MgTiIrIn in P4mm by DFT-r2SCAN -> Ti quadrupolar coupling magnitude 17.5 MHz, highest Ti NQR frequency 3.75 MHz, electric field gradient Vzz at In 0.88 ×10²¹ V/m², ηQ(In) 0.00, In quadrupolar coupling magnitude 16.4 MHz, highest In NQR frequency 2.73 MHz
Gd2InGe2 in P4/mbm by DFT-r2SCAN -> interband ε2 at 0.5 eV 30, interband ε2 at 0.75 eV 25, interband ε2 at 1 eV 30, interband ε2 at 1.25 eV 32, interband ε2 at 1.5 eV 30, interband ε2 at 2 eV 19
Mn4Ni2GeSi in P-4m2 by DFT-r2SCAN -> spontaneous magnetization 0.074 T, Fermi-level spin polarization -19 %
Pb2MoO5 (dilead molybdate) in C2/m by PBE0-1/3 -> computed max. energy gap near EF 5.357 eV, computed HOMO-LUMO gap 5.357 eV [observed: band gap 4.25 eV (single crystal, optical absorption edge)]
1T-platinum disulfide in P-3m1, interstitial Pt, under the most favorable growth conditions for the defect by r2SCAN+rVV10 with HSE06 band edges -> charge-state 0 formation energy (EF at the VB maximum) 2.62 eV, charge-state -1 formation energy (EF at the VB maximum) 3.94 eV, charge-state -2 formation energy (EF at the VB maximum) 5.41 eV
zinc-blende boron arsenide, Si–vacancy complex (Si_B–V_B) by DFT-HSE06 (remark: shallow levels aren't counted) -> highest stable charge state q_max 1 e, most negative stable charge state -2 e
MgCdAsCl in I212121 by r2SCAN+rVV10 -> ρ_calc 3.72 g/cc, E_hull (compound itself excluded from the hull) 176 meV atom⁻¹, atomisation energy per atom 2.77 eV/atom
Cr2SnBi4 in P21/m by r2SCAN+rVV10 -> enthalpy of formation 0.07 eV/atom
alpha-NaFeO2-type SrHfN2 in R-3m by DD-r2SCANH with spin-orbit coupling -> computed E_gap 1.25 eV
Bi2TeO6(110) grown on MgAl2Se4(0001) by r2SCAN+rVV10 -> work of interfacial separation 0.260 J m⁻², minimum distance across the interface d_min 3.19 Å, interface dipole Δ 0.0354 eV
Cu3SiO4 in Cccm by r2SCAN+U -> shear modulus 24 GPa, elastic modulus 67 GPa
KEr2CuSe4 in Cmcm by DFT-r2SCAN -> mean Bader atomic volume of potassium 20.2 Å^3, mean Bader atomic volume of erbium 15.7 Å^3, mean Bader atomic volume of copper 14.4 Å^3, mean Bader atomic volume of selenium 33.5 Å^3
AgBi2SbS5 in Cmc21 by r2SCAN shifted to the HSE06 gap + spin-orbit coupling -> computed energy difference ΔE (absorption onset minus band gap) 0.11 eV, absorption threshold for vertical transitions at α = 10 μm⁻¹ 1.74 eV, coefficient of direct absorption for 589 nm light 24 per μm, limiting efficiency of a 0.5-micrometre-thick solar cell based on the direct absorption spectrum 23.6 %
Y2Cu5Zn5 in Pmmm by DFT-r2SCAN -> wavelength at the reflectance minimum 390 nm, reflectance at the dip 35 %
NaBi(SeO4)2 in C2/m by DFT-r2SCAN -> bulk elastic modulus 27 GPa
cubic ZnS(110)/RbNdO2(10-14) stack by r2SCAN+rVV10 with HSE06 band edges (remark: 4f levels left out) -> ΔEv (ZnS relative to RbNdO2) 0.776 eV, ΔEc (ZnS relative to RbNdO2) -0.609 eV
amorphous ZnO-GeO2-SnO2-In2O3 (molar ratio 56.2:20.8:18.7:4.2) by DFT-r2SCAN (remark: a learned potential made the glass) -> total dielectric constant (electronic + ionic) 13.191
YCuGe3 in P2/m by DFT-r2SCAN -> plasma energy 3.18 eV, root mean square (RMS) electron velocity on the Fermi surface 6.25 ×10⁵ m/s, resistivity–mean free path product (ρλ) 32.6 ×10⁻¹⁶ Ω m², min. plasma freq. 2.07 eV, plasma frequency along the direction where it is highest 3.71 eV, electrical resistivity times electron mean free path (ρ·λ) for transport along the best axis 26.2 ×10⁻¹⁶ Ω m²
Bi3WO7 in C2 by DFT-HSE06 -> computed E_gap 1.57 eV
AgGe2BO6 in C2/c, n-type carriers by r2SCAN + spin-orbit coupling -> Seebeck coefficient at 300 K and a carrier concentration of 1e+18 cm⁻³ -375 uV/K, Seebeck coefficient at 300 K and a carrier concentration of 1e+19 cm⁻³ -187 uV/K, Seebeck coefficient at 300 K and a carrier concentration of 1e+20 cm⁻³ -56 uV/K
Hf2Ni6Ge in P-3m1 by DFT-r2SCAN -> Fermi-level density of states g(EF) in the presence of SOC 0.61 per eV per atom
Mg3Pt12Sn in P4/mmm by DFT-r2SCAN -> plasma energy 4.35 eV, root mean square (RMS) electron velocity on the Fermi surface 3.78 ×10⁵ m/s, resistivity–mean free path product (ρλ) 10.8 ×10⁻¹⁶ Ω m², min. plasma freq. 3.37 eV, plasma frequency along the direction where it is highest 4.77 eV, electrical resistivity times electron mean free path (ρ·λ) for transport along the best axis 9.12 ×10⁻¹⁶ Ω m²
SmPt2Si2 in P4/nmm by DFT-r2SCAN -> enthalpy of formation -1.19 eV/atom
beta-silicon nitride in P63/m, Si–H complex (Si_N–H_i) by DFT-HSE06 -> pairing energy for (Si_N-H_i) (q = +2) from Si_N (q = +1) + H_i (q = +1) (positive = bound) -0.67 eV, pairing energy for (Si_N-H_i) (q = 0) from Si_N (q = -1) + H_i (q = +1) (positive = bound) 2.24 eV, pairing energy for (Si_N-H_i) (q = -2) from Si_N (q = -1) + H_i (q = -1) (positive = bound) -0.07 eV
Pt(111) grown on 4H SiC(11-20) by r2SCAN+rVV10 (remark: this method failed a lab check: work of separation) -> work of interfacial separation 4.24 J m⁻²
MgCrO4 (magnesium chromate) in C2/m, n-type carriers by r2SCAN + spin-orbit coupling (remark: The electrons are so heavy that they may hop rather than move in bands, which the calculation assumes) -> Seebeck coefficient at 300 K and a carrier concentration of 1e+18 cm⁻³ -738 uV/K, Seebeck coefficient at 300 K and a carrier concentration of 1e+19 cm⁻³ -540 uV/K, Seebeck coefficient at 300 K and a carrier concentration of 1e+20 cm⁻³ -343 uV/K, Seebeck coefficient at 300 K and a carrier concentration of 1e+21 cm⁻³ -154 uV/K
K3Na2AlF9 in P-3m1 by DFT-r2SCAN -> net magnetization 0.07 μ_B/atom
Y6CoBi2 in P-62m by r2SCAN+rVV10 -> 6p-projected electron count per Bi site in the occupied bands 3.8, DOS-weighted average of E − EF over occupied Bi 6p states -3.01 eV
K2PaTe3 in C2/m by r2SCAN+rVV10 -> absolute local spin moment on Pa including SOC 0.98 Bohr magnetons
PtSe2(0001) grown on AlN(0001)A, fit 2 by r2SCAN+rVV10 -> minimum distance across the interface d_min 2.77 Å
V4NiPd in Cmmm, +3% biaxial strain in the (001) plane, other dimensions held by SevenNet-l3i5 (machine-learned potential) -> lowest ω_opt(Γ) (< 0 if imaginary) -54.51 1/cm
NbHfC in P3m1 by DFT-HSE06 -> computed E_gap 0.00 eV